Calculated properties

formula; symmetry; system; theory; electronic specific heat coefficient Cel/T [mJ/(mol K²)]; measured
trigonal PtPd2; #164; ε_biax = +3% in the (0001) plane; PBEsol+DMFT; 12.279; -
MoP; P-6m2; +2% biaxial strain in the (11-20) plane; PBEsol+DMFT; 2.070; MoP (P-6m2): Sommerfeld coefficient 2.38 mJ/(mol K²) (from the heat capacity, on a single crystal)
cubic HfRu2Ge(110) slab; #225; 4.4 Å slab; PBEsol+DMFT; 7.648; -
orthorhombic Ti2Ag3Al3; #47; -; PBEsol+DMFT; 18.800; -
BaNiSn3; I4mm; -2% biaxial strain in the (001) plane; PBEsol+DMFT; 4.295; -
tetragonal FeIr2Rh; #119; -; PBEsol+DMFT; 42.52; -
tetragonal MoCoNi2; #123; -; PBEsol+DMFT; 19.684; -
monoclinic HfTaTi2O8; #12; in the HfTaNb2O8 lattice; PBEsol+DMFT; 38.88; -
cubic Mo6CoIr; #200; -; PBEsol+DMFT; 38.592; -
orthorhombic Co3B; #62; -; PBEsol+DMFT; 40.80; Sommerfeld coefficient 21.148 mJ/(mol K²)
CoIrPt4Al8; C2/m; -2.4% biaxial strain in the (010) plane; PBEsol+DMFT; 5.49; -
tetragonal LaRu2Si2B; #123; -; PBEsol+DMFT; 5.358; -